| Formula | Space group | System | Theory | Remark | Result | measured |
|---|---|---|---|---|---|---|
| orthorhombic Zn<sub>6</sub>HfMg | No. 38 | - | r2SCAN | - | modulus of rigidity (G) 45.5 GPa; Young modulus 117 GPa; ν 0.29; volumetric mass density 7.84 g/cm³; incompressibility K 92.6 GPa; universal anisotropy index A^U 0.85 | - |
| MnPtZn2 | I4/mmm | - | r2SCAN | - | zz component of the Mn electric-field-gradient tensor in its principal axis system 5.83 ×10²¹ V/m²; η<sub>Q</sub>(Mn) 0.06; magnitude of C<sub>Q</sub>(Mn) 46.6 MHz; highest-frequency Mn NQR line 14.0 MHz; zz component of the Zn electric-field-gradient tensor in its principal axis system -3.11 ×10²¹ V/m²; η<sub>Q</sub>(Zn) 0.18 | - |
| tetragonal PdNdSb<sub>2</sub> | No. 129 | - | r2SCAN | - | L* (CIELAB colour) 72; CIE 1976 a* coordinate 8; b* value -2; chroma in the CIE L*a*b* colour space 8 | - |
| tetragonal TaRb<sub>3</sub>Cl<sub>7</sub> | No. 127 | - | r2SCAN+rVV10 | - | saturation magnetisation μ_0M_s 0.035 T | - |
| orthorhombic Hf<sub>3</sub>PN | No. 63 | - | r2SCAN | - | calculated band gap E<sub>g</sub> 0.00 eV | - |
| tetragonal Cd<sub>2</sub>KCsAs<sub>2</sub> | No. 99 | - | r2SCAN+rVV10 | - | number of 5p electrons per cesium atom in filled states 5.9; centroid of the occupied Cs 5p PDOS (E<sub>VBM</sub> = 0) -9.57 eV; number of 3p electrons per potassium atom in filled states 6.0; centroid of the occupied K 3p PDOS (E<sub>VBM</sub> = 0) -15.11 eV; number of 4d electrons per cadmium atom in filled states 10; centroid of the occupied Cd 4d PDOS (E<sub>VBM</sub> = 0) -8.77 eV | - |
| film of La<sub>2</sub>SiO<sub>5</sub>(10-1) (P2<sub>1</sub>/c) on K<sub>2</sub>HgO<sub>2</sub>(001) (I4/mmm) | - | - | r2SCAN+rVV10 with HSE06 band edges | - | VBO (La<sub>2</sub>SiO<sub>5</sub> relative to K<sub>2</sub>HgO<sub>2</sub>) -1.10 eV; CBO (La<sub>2</sub>SiO<sub>5</sub> relative to K<sub>2</sub>HgO<sub>2</sub>) 1.86 eV | - |
| orthorhombic InCa<sub>2</sub>Ge | No. 38 | - | r2SCAN | metallic, and in good metals electrons carry most of the heat | ratio of bulk to shear moduli (K/G) 1.33; longitudinal sound velocity 4.66 km/s; transverse sound velocity 2.86 km/s; Debye-averaged speed of sound 3.16 km/s; Θ<sub>D</sub> 310 K; minimum lattice thermal conductivity κ<sub>min</sub> 0.63 W m-1 K-1 | - |
| orthorhombic MoYB<sub>4</sub> | No. 55 | carbon atom occupying a boron lattice site (C<sub>B</sub>), site multiplicity 4, Wyckoff letter h, frac. coords 0.11 0.55 0.5 | r2SCAN with HSE06 band edges | - | E(0/+1) - E<sub>VBM</sub> 0.52 eV; E<sub>CBM</sub> - E(0/+1) 0.01 eV | - |
| EuCrO3 | Pnma | - | HSE06 | - | calculated band gap E<sub>g</sub> 1.76 eV | - |
| tetragonal ZnAuMg<sub>2</sub>Sr | No. 107 | - | r2SCAN | metallic, and in good metals electrons carry most of the heat | ratio of bulk to shear moduli (K/G) 2.38; longitudinal sound velocity 3.65 km/s; transverse sound velocity 1.89 km/s; Debye-averaged speed of sound 2.12 km/s; Θ<sub>D</sub> 219 K; minimum lattice thermal conductivity κ<sub>min</sub> 0.50 W m-1 K-1 | - |
| monoclinic SnZn<sub>5</sub>S<sub>5</sub>Se | No. 6 | - | PET-OMat-S (machine-learned potential) | - | Voigt–Reuss–Hill shear modulus 23.42 GPa; modulus of elasticity (Hill average) 60.76 GPa; ν<sub>VRH</sub> 0.297; speed of sound (longitudinal, polycrystalline) 4.385 km/s; v<sub>t</sub> (polycrystal) 2.356 km/s; Debye temperature Θ<sub>D</sub> from the average sound velocity 277.6 K | - |
| rhombohedral Bi<sub>4</sub>La<sub>8</sub>AsTe<sub>3</sub> | No. 166 | - | r2SCAN+rVV10 | - | L* (CIELAB colour) 65; CIE 1976 a* coordinate -1; b* value -2; chroma in the CIE L*a*b* colour space 3 | - |
| amorphous LaAlO3 | - | interstitial Cu, mean over sites | HSE06 | this method missed its lab check; a learned potential made the glass; only 2 of 6 sites gave a value | vertical (Franck–Condon) +2 → +3 transition level above the VBM -0.70 eV; vertical CTL (+2 → +3) depth from the CBM 6.04 eV | - |
| orthorhombic AlYTe<sub>3</sub> | No. 40 | - | r2SCAN+rVV10 and r2SCAN | - | wavenumber ν̃ of the most intense IR line 336 cm⁻¹; intensity of the strongest IR band 340 km/mol; sum of infrared (IR) band intensities 1376 km/mol; maximum polar-mode LO frequency ω<sub>LO</sub> 357 cm⁻¹ | - |
| Sr6Pd5O15 | C2 | - | HSE06 | - | calculated minimum direct band gap 2.55 eV; calculated SOC-corrected band gap 2.51 eV | - |
| tetragonal Hg<sub>2</sub>SeS | No. 122 | - | r2SCAN+SOC | The undoped crystal's own electrons and holes change the coefficient by 10 μV/K or more up to 10¹⁹ per cm³ at 300 K, up to 10²⁰ at 600 K and up to 10²⁰ at 900 K, and the second set's often at heavier doping and lower temperature too. Those values, of which some even have their sign reversed, hang on the gap, and on giving electrons and holes the same relaxation time. r2SCAN can close a real gap. HSE06 gives these bands a gap of 0.01 eV | undoped a-axis Seebeck coefficient at 300 K -51 μV/K; undoped a-axis Seebeck coefficient at 600 K -39 μV/K; undoped a-axis Seebeck coefficient at 900 K -31 μV/K; intrinsic S<sub>cc</sub>(300 K) -50 μV/K; intrinsic S<sub>cc</sub>(600 K) -39 μV/K; intrinsic S<sub>cc</sub>(900 K) -31 μV/K | - |
| amorphous Hf<sub>0.64</sub>Ti<sub>0.36</sub>O<sub>2</sub> | - | - | r2SCAN+rVV10 | a learned potential made the glass | gravimetric density 7.602 g/cm³; Young modulus 154.776 GPa; ⟨CN_cation⟩ 6.275; avg. bond length 2.062 Å; energy of formation from the elements -3.578 eV/atom | - |
| triclinic RhSO<sub>4</sub>F | No. 2 | holes in the valence band | r2SCAN+SOC | The undoped crystal's own electrons and holes change the coefficient by 10 μV/K or more up to 10¹⁸ per cm³ at 900 K, and the second set's often at heavier doping and lower temperature too. Those values hang on the gap, and on giving electrons and holes the same relaxation time. r2SCAN usually makes a gap too narrow. HSE06 gives these bands a gap of 3.23 eV | peak relaxation-time-normalized power factor at 300 K 15 ×10¹⁰ W/(m K² s); peak relaxation-time-normalized power factor at 600 K 22 ×10¹⁰ W/(m K² s); peak relaxation-time-normalized power factor at 900 K 23 ×10¹⁰ W/(m K² s) | - |
| amorphous Al<sub>0.4286</sub>O<sub>0.4286</sub>N<sub>0.1429</sub> | - | - | HSE06 | a learned potential made the glass | calculated energy gap including localized tail states 4.57 eV | - |
| trigonal Rb<sub>3</sub>As<sub>2</sub>Br<sub>9</sub> | No. 164 | sulfur atom occupying a bromine lattice site (S<sub>Br</sub>) | the study of a defect (r2SCAN+rVV10, against HSE06's band edges, with one trapped carrier's self-interaction removed) | - | defect formation energy at mid-gap under the most favorable growth conditions 0.43 eV; photon energy ħω_max at the maximum of the defect emission band 0.71 eV; classical capture barrier height in the configuration coordinate diagram 0.12 eV | - |
| monoclinic ScYCa<sub>4</sub>S<sub>6</sub> | No. 12 | - | PBEsol | - | frequency of the lowest Γ-point optical mode (negative values denote imaginary frequencies) 130.0 cm⁻¹ | - |
| tetragonal Hg<sub>2</sub>GeTe<sub>4</sub> | No. 121 | - | GW (G0W0 from r2SCAN) | - | calculated band gap E<sub>g</sub> 1.24 eV | Hg2GeTe4 (I-4): band gap = 0.4 eV (polycrystal, Goldsmid-Sharp estimate from the measured Seebeck maximum) |
| orthorhombic AlPt<sub>2</sub>Ba | No. 59 | - | r2SCAN | - | average volume per atom 23.8 Å3/atom | - |
| Nb2Co4AlGa | P4/mmm | 1 + 1 superlattice | SCAN | - | E<sub>form</sub> -0.53 eV/atom | - |
| tetragonal In<sub>3</sub>Zn<sub>4</sub>Sr<sub>2</sub>Ge | No. 115 | - | r2SCAN | - | number of 3d electrons per zinc atom in filled states 10; E<sub>F</sub>-referenced center of mass of the occupied Zn 3d partial DOS -7.48 eV; number of 5s electrons per indium atom in filled states 1.6; E<sub>F</sub>-referenced center of mass of the occupied In 5s partial DOS -5.61 eV; number of 5p electrons per indium atom in filled states 3.1; E<sub>F</sub>-referenced center of mass of the occupied In 5p partial DOS -2.29 eV | - |
| Ti2Pd3Ag | P4/mmm | - | r2SCAN | - | number of 3d electrons per titanium atom in filled states 2.7; E<sub>F</sub>-referenced center of mass of the occupied Ti 3d partial DOS -2.39 eV; number of 4d electrons per palladium atom in filled states 9.3; E<sub>F</sub>-referenced center of mass of the occupied Pd 4d partial DOS -3.71 eV; number of 4d electrons per silver atom in filled states 9.8; E<sub>F</sub>-referenced center of mass of the occupied Ag 4d partial DOS -4.62 eV | - |
| monoclinic LaYO<sub>3</sub> (lanthanum yttrium oxide) | No. 12 | - | vdW-DF2 | doubtful: the cell and its end members may not have kept one structure | ΔE<sub>mix</sub> vs. C2/m Y<sub>2</sub>O<sub>3</sub> and C2/m La<sub>2</sub>O<sub>3</sub> 24.18 meV per atom | - |
| Zn2In | Cmcm | - | LDA | - | average volume per atom 17.3 Å3/atom | - |
| monoclinic Fe<sub>4</sub>Co<sub>2</sub>TeSe<sub>5</sub> | No. 6 | - | r2SCAN | - | bulk modulus B<sub>0</sub> 18 GPa | - |
| tetragonal Cu<sub>4</sub>Pt<sub>5</sub>Ir | No. 123 | - | LDA | - | N(E) within ~0.2 eV of E<sub>F</sub> 1.067 states/eV per atom | - |
| monoclinic VNb<sub>2</sub>Ta<sub>3</sub> | No. 12 | - | r2SCAN | - | absolute value of the spin moment μ<sub>S</sub> at the V site (SOC included) 1.52 μ_B | - |